Simulation summary

Na2Li (I4/mcm); GGA-PBEsol; computed band gap: 0.00 eV
YRbOTe (Pmm2); HSE06@PBE; computed smallest direct gap: 0.861 eV
GaSe (P-3m1); r2SCAN+rVV10 with independent particles and HSE06's gap, where absorption reaches 1 per μm; photon energy at which absorption reaches 1 per μm: 1.93 eV
cassiterite (SnO<sub>2</sub>), biaxially strained by +1.5% in the (001) plane; GGA-PBEsol; lowest optical phonon at the zone centre (negative if imaginary): 116.8 cm⁻¹; mean lattice thermal conductivity at 300 K: 36.25 W/(m K); lattice thermal conductivity across the c axis at 300 K: 28.79 W/(m K); lattice thermal conductivity along the c axis at 300 K: 51.16 W/(m K); mean lattice thermal conductivity at 300 K with a single isotope of each element: 38.23 W/(m K); vs observed: unstrained SnO2 (P42/mnm): thermal conductivity = 0.311 W/(cm K) (ceramic, 315 K, 98 wt% SnO2, bulk density 6.5 g/cm3), thermal conductivity = 98 W/(m K) (along c, 300 K); unstrained SnO2 (rutile, P42/mnm): thermal conductivity = 55 W/(m K) (in the basal plane)
ordered Cd<sub>0.5</sub>Zn<sub>0.5</sub>O (Cm), neutral interstitial zinc, (10-10) biaxial strain ε = +3% (indexed on the ordered crystal's axes), 36 atoms per cell; GGA-PBE; largest shift of a host atom: 0.562 Å
V<sub>2</sub>RbSe<sub>2</sub>F (P4/mmm); r2SCAN meta-GGA; density: 4.60 g/cm³; energy above competing phases: 23 meV/atom; cohesive energy: 4.31 eV/atom
ordered Sc<sub>0.75</sub>In<sub>0.25</sub>N (Pm-3m); DFT-LDA; volume: 11.2 Å³ per atom
LiBF<sub>4</sub> (I4<sub>1</sub>/a); r2SCAN meta-GGA; electronic permittivity: 1.78; lowest optical vibration: 59 cm⁻¹; highest vibration at Γ, with the longitudinal shift: 1174 cm⁻¹; frequency of Li in step with its own copies: 376 cm⁻¹